Calculated properties

TaMoCoPt (Pmmm) by DFT (r2SCAN) → density ρ 15.21 g/cm³, average nearest-neighbor distance 2.712 angstrom, a 3.817 angstrom, b lattice parameter 3.854 angstrom, cell parameter along the c axis 3.939 angstrom, mean Co-site bond distance (CN = 12) 2.737 angstrom
LaPt5 (P6/mmm) by DFT-PBEsol → density ρ 16.90 g/cm³, average nearest-neighbor distance 2.751 angstrom, a 5.377 angstrom, cell parameter along the c axis 4.371 angstrom, mean La-site bond distance (CN = 18) 3.345 angstrom [measured: a = 5.39, c = 4.38 Å (quoted from Pearson's handbooks)]